Computed values

Crystal, Space group, Case, Method, Remark, Result, experimental value
Co2Fe3Nb(PO4)6, R3, -, r2SCAN+U, -, energy above hull 27 meV/atom; density 3.57 g/cm³, -
Ga(IO3)3, P63, "O vacancy, site 6c at 0.05 0.22 0.89", HSE, -, transition level above valence band (+2/0) 1.67 eV; transition level below conduction band (+2/0) 3.24 eV, -
BaO4PtSr, I4mm, -, r²SCAN, -, shear modulus 65.1 GPa; Young's modulus 167 GPa; Poisson ratio 0.28; density 7.77 g/cm³; hydrostatic bulk modulus 128 GPa; universal anisotropy index 0.81, -
alpha-O4Sr2V, -, -, HSE, -, calculated band gap 2.41 eV, "O4Sr2V (I4/mmm): band gap 0.2 eV (film, optical conductivity)"
melilite-type Be2Ho2O7Si, -, hole-type charge carriers, HSE, "The holes are so heavy that they may hop rather than move in bands, which the calculation assumes", Seebeck coefficient at 300 K (doping 1e+18 per cm³) 789 μV/K; Seebeck coefficient at 300 K (doping 1e+19 per cm³) 590 μV/K; Seebeck coefficient at 300 K (doping 1e+20 per cm³) 393 μV/K; Seebeck coefficient at 300 K (doping 1e+21 per cm³) 203 μV/K, -
CaO2Zn, Pnma, -, r²SCAN, -, shear modulus 63.6 GPa; Young's modulus 160 GPa; Poisson ratio 0.26; density 4.80 g/cm³; hydrostatic bulk modulus 107 GPa; universal anisotropy index 0.54, -
scandium tantalate, Pnc2, -, r²SCAN, -, highest polar longitudinal frequency 812 cm-1, -
CaLiNSn, I4mm, -, r²SCAN, -, wavelength (dip in reflectance) 520 nm; reflectance (dip in reflectance) 28 %, -
WPtHg, P4/nmm, on the lattice of WPtAg, GGA-PBEsol, -, mean distance to the nearest neighbour 2.702 Å; mean distance from the Hg site to its 12 nearest neighbours 2.894 Å, -
(001)-oriented BaP2Pd8 surface, C2/m, 7.5 Å film, GGA-PBEsol, -, density of states within about 0.2 eV of the Fermi level 0.424 states/eV per atom, -
Ag3Pt2, P2/m, "neutral carbon interstitial defect, 40-atom cell", r²SCAN, -, largest shift of a host atom 0.224 Å, -
GeAsSe, Pnna, -, r2SCAN+D4, -, exfoliation energy 15.8 meV/Å²; depth of a free layer's highest filled level below the vacuum's 5.925 eV; net moment of a free layer 0 μB per nm²; calculated excess of a free layer's least direct gap over its band gap 0.04 eV; calculated excess of a free layer's band gap over the crystal's 0.40 eV, -
BaFe2As2, I4/mmm, -, r²SCAN, -, density 6.15 g/cm³; energy above competing phases -90 meV/atom; cohesive energy 4.11 eV/atom; states at Fermi level 0.09 per eV per atom, -
ordered Na0.5Li1.5Se, P-4m2, -, GGA-PBEsol, -, formation energy -1.16 eV per atom, -
CaMn8S16, P-3m1, -, r2SCAN+rVV10, -, mean phonon frequency (Ca) 168 cm-1; mean phonon frequency (Mn) 221 cm-1; mean phonon frequency (S) 236 cm-1, -
AcN4VZn2, I-42m, -, r²SCAN, -, energy above hull 0.0 meV/atom; cohesive energy 4.62 eV/atom; density 7.28 g/cm³; formation energy with spin-orbit coupling -0.836 eV/atom, -